[measured] Cd3AsCl3 (Pnma, 28 atoms per cell, diffraction): cell volume V = 754.2 Å³, or 26.94 Å³ per atom
[measured] SiO2 (Pbcn, 12 atoms per cell, powder): cell volume V = 93.53 Å³, or 7.79 Å³ per atom
[measured] W (α, bcc, Im-3m, 2 atoms per cell, 298 K): cell volume V = 31.71 Å³, or 15.86 Å³ per atom
[measured] K2CuPbN6O12 (Fm-3, 88 atoms per cell, diffraction): cell volume V = 1208 Å³, or 13.73 Å³ per atom
[measured] LiTaO3 (R3c, hexagonal axes, Z = 6, powder XRD): cell volume V = 316.9 Å³, or 10.56 Å³ per atom
[measured] LiCoO2 (layered, R-3m, hexagonal axes, 12 atoms per cell): cell volume V = 96.83 Å³, or 8.07 Å³ per atom
[measured] KNa2Si12B3O30 (P6/mcc, Z = 2, diffraction): cell volume V = 1229 Å³, or 12.81 Å³ per atom
[measured] H2C3Br (Pbca, 96 atoms per cell, 250 K, diffraction): cell volume V = 1398 Å³, or 14.56 Å³ per atom
[measured] Cs (bcc, Im-3m, 2 atoms per cell): cell volume V = 223.3 Å³, or 111.66 Å³ per atom
[measured] H9C2IN2 (Pbca, Z = 8, 123 K, diffraction): cell volume V = 1178 Å³, or 10.52 Å³ per atom
[measured] Pu2O3 (bixbyite type, Ia-3, Z = 16): cell volume V = 1346 Å³, or 16.82 Å³ per atom
[measured] Fe4N (γ' (cubic), Pm-3m, Z = 1): cell volume V = 54.87 Å³, or 10.97 Å³ per atom